DFT results

Co2NiAl9 (Immm) by r²SCAN -> shortest Ni–Al bond length 2.32 Å, shortest Co–Al bond length 2.33 Å, NN Al–Al separation 2.48 Å
WOF3 (P212121, no. 19) by r2SCAN+U -> single-crystal elastic constant C11 40.1 GPa, single-crystal elastic constant C12 27.8 GPa, single-crystal elastic constant C13 18.4 GPa, single-crystal elastic constant C22 92.3 GPa, single-crystal elastic constant C23 32.1 GPa, single-crystal elastic constant C33 74.8 GPa
CaZnTi2O6 (C2/c, no. 15), holes by r2SCAN + SOC -> (S²σ/τ)_max at T = 300 K 8.2 ×10¹⁰ W/(m K² s), (S²σ/τ)_max at T = 600 K 14 ×10¹⁰ W/(m K² s), (S²σ/τ)_max at T = 900 K 17 ×10¹⁰ W/(m K² s)
In3GaP4 (P-43m), P vacancy, in the growth that favours it most by r2SCAN with HSE06 band edges (remark: further charges may be stable) -> formation energy at the VBM for charge state +3 1.03 eV, formation energy at the VBM for charge state +2 1.29 eV, formation energy at the VBM for charge state +1 1.23 eV, formation energy at the VBM for charge state 0 2.33 eV, formation energy at the VBM for charge state -1 3.39 eV, formation energy at the VBM for charge state -2 5.20 eV
InGaF4 (C2/c) by r²SCAN -> energy above hull (E_hull) 0.0 meV/atom, cohesive energy E_c 4.02 eV/atom, crystallographic density D_x 5.07 g/cc
La2O3, N migration by the vacancy mechanism, hexagonal, on O's site, paired with a vacancy of O, charge +1 by HSE (remark: this method missed its lab check) -> E_mig (within the (0 0 1) plane) 0.64 eV
Nb2S (P4/nmm) by rev-vdW-DF2 -> formation energy per atom -0.71 eV/atom
Na5SrCl7 (Cmcm, no. 63) by r²SCAN -> avg. Bader vol. (Na) 9.1 Å3, avg. Bader vol. (Sr) 18.9 Å3, avg. Bader vol. (Cl) 34.4 Å3
AgZnIn2 (R-3m, no. 166), -2.4% isotropic strain within the (0001) plane by DFT-LDA -> mean density of states in a window of roughly ±0.2 eV centred on E_F 0.304 states/eV per atom, mean Fermi velocity ⟨v_F⟩ 9.669 10⁵ m/s
ordered HfPtCuIn0.5Al0.5 (P-4m2, no. 115), (112) surface by r²SCAN -> workfunction 4.30 eV
Ru5Os3PdPt (Pm), (001) surface by r²SCAN -> adsorption energy of the undissociated H2 molecule with the r²SCAN meta-GGA -0.11 eV
Y4Rh2Au (R-3m, no. 166), (10-11) surface, 8.2 Å slab by optB88-vdW (remark: doubtful: it includes the strain energy of another functional's geometry) -> surface energy 1.37 J/m²
TiCl2 (Fmm2, no. 42), 2D sheet, layer count 4 by HSE06+D3 -> energy of cleavage 0.25 J/m²
In4SeS3 (P1) by DFT-LDA -> harmonic mean of the directional hole effective masses 0.336 m0
rhodochrosite (MnCO3) (R-3c) by PBE+U -> mean atomic volume 10.8 A^3/atom; vs lab value: volume = 10.28 Å³/atom (diffraction)
Ca2InSn (P4/mmm, no. 123) by GGA-PBEsol (remark: without LO-TO splitting) -> highest phonon wavenumber at q = 0 (without LO–TO splitting) 208 cm^-1
Cs4KPu3O12 (I4/m, no. 87) by r2SCAN+U -> shortest Pu–O bond length 1.82 Å, shortest K–O bond length 2.61 Å, shortest Cs–O bond length 3.15 Å
Ni14RhZn (Amm2, no. 38) by r²SCAN -> n(Ni 3d) per atom summed over filled states 8.8, mean energy of the filled nickel 3d states measured from the Fermi level -2.26 eV, n(Rh 4d) per atom summed over filled states 8.5, mean energy of the filled rhodium 4d states measured from the Fermi level -3.12 eV, n(Zn 3d) per atom summed over filled states 10, mean energy of the filled zinc 3d states measured from the Fermi level -7.45 eV
BiCu3Se3 (R-3, no. 148) by HSE -> theoretical band gap 1.30 eV
cubic BP(110) with a full-Heusler Co2FeAl(110) overlayer by r2SCAN+rVV10 (remark: this method failed a lab check: work of separation) -> ideal work of separation 2.94 J/m²
RbMgAuTe2 (Cmme) by r2SCAN+rVV10 -> effective electron mass in the b direction 0.39 m0, electron effective mass along a 0.43 m0, electron effective mass along c 0.46 m0
D022 TaPd3 by HSE -> mean atomic volume 15.1 A^3/atom; vs lab value: volume = 15.01 Å³/atom (diffraction)
HfTi4Ir (C2/m, no. 12) by r²SCAN -> single-crystal elastic constant C46 9.9 GPa
FeCo2PtN (P4/mmm, no. 123) by r²SCAN -> elastic shear modulus 111 GPa, Young's modulus 286 GPa, transverse contraction ratio 0.29, crystallographic density D_x 11.5 g/cc, hydrostatic bulk modulus 231 GPa, universal anisotropy index A^U 0.15